First-principles data

Within PET-OMat-S (machine-learned potential), Ti2Sn (space group I4/mmm) is found to have a ΔEf of -0.32 eV/atom.
AuCl3 (space group P21/c) was studied in r2SCAN+D4, where its ΔEf equals -0.45 eV/atom. Measurements on it find a formation enthalpy of -117.6 kJ/mol (298.15 K).
tetragonal Ti5Si4 (space group No. 92) was studied in r2SCAN, where its ΔEf equals -0.82 eV/atom. In the lab, Ti5Si4 (P41212) shows a formation enthalpy of -683 kJ/mol (mass spectrometry).
tetragonal La5Zn2Sb (space group No. 140) was studied in r2SCAN, where its ΔEf equals -0.55 eV/atom.